First-principles data

crystal  symmetry  system  theory  result  measured
monoclinic Cs2Cd2SnTe4  C2/m  -1% uniaxial deformation along [100]  HISS  calculated band gap E_g 1.74 eV  -
β-Li3PO4  Pmn21  Ca on Li's site, site 2a at 0 0.16 0  HSE06  (1−/1+) defect level above the top of the valence band 6.64 eV; (1−/1+) defect level below the bottom of the conduction band 1.37 eV  -
tetragonal Mg3P2  P42/nmc  600 K  r²SCAN  cubic force at classical thermal amplitudes (% of harmonic) 27; 100 × τ_4ph⁻¹/τ_total⁻¹ for heat-carrying modes 9; coherence contribution to lattice thermal conductivity in percent 23  -
monoclinic GeAs  C2/m  -  r2SCAN+rVV10  m_e* 0.16 m_e  electron mass = 0.55 m_e (single crystal, heavy holes, 120 K, time-resolved ARPES)